{"compound": "NbRh3", "space_group": "Pm-3m", "method": "optB88-vdW", "isotropic shear modulus [GPa]": 146, "Young's modulus of a randomly oriented polycrystal [GPa]": 367, "ν (polycrystalline)": 0.260, "elastic stiffness c11 [GPa]": 401, "elastic stiffness c12 [GPa]": 182, "elastic stiffness c13 [GPa]": 182}
{"compound": "cubic Sc2O3", "space_group": "Ia-3", "method": "revPBE", "isotropic shear modulus [GPa]": 77.5, "Young's modulus of a randomly oriented polycrystal [GPa]": 200, "ν (polycrystalline)": 0.289, "elastic stiffness c11 [GPa]": 255, "elastic stiffness c12 [GPa]": 109, "elastic stiffness c13 [GPa]": 109, "experiment": "shear modulus 90.5 GPa (on a polycrystal), Young's modulus 241.24 GPa (ceramic, transparent, low porosity), Poisson's ratio 0.288 (polycrystal, 99.8% dense, ultrasonic pulse-echo)"}
{"compound": "B1 baria", "method": "DFT (LDA)", "isotropic shear modulus [GPa]": 39.7, "Young's modulus of a randomly oriented polycrystal [GPa]": 103, "ν (polycrystalline)": 0.300, "elastic stiffness c11 [GPa]": 153, "elastic stiffness c12 [GPa]": 52.5, "elastic stiffness c13 [GPa]": 52.5, "experiment": "shear modulus 36 GPa (cubic, single crystal, 298 K, Hill average from single-crystal moduli), Poisson's ratio 0.287 (rock salt, 296 K, adiabatic, Hill average of single-crystal constants, ultrasonic pulse), C11 125.7 GPa (single crystal, 293 K, ultrasonic), C12 50 GPa"}
{"compound": "Cu3SbSe4", "space_group": "I-42m, no. 121", "method": "BLYP", "isotropic shear modulus [GPa]": 19.1, "Young's modulus of a randomly oriented polycrystal [GPa]": 50.5, "ν (polycrystalline)": 0.324, "elastic stiffness c11 [GPa]": 65.7, "elastic stiffness c12 [GPa]": 39.2, "elastic stiffness c13 [GPa]": 39.1, "experiment": "shear modulus 19 GPa (298 K), Young's modulus 53 GPa (298 K), Poisson's ratio 0.3 (polycrystal, 96.6% dense, 295 K, from measured sound velocities)"}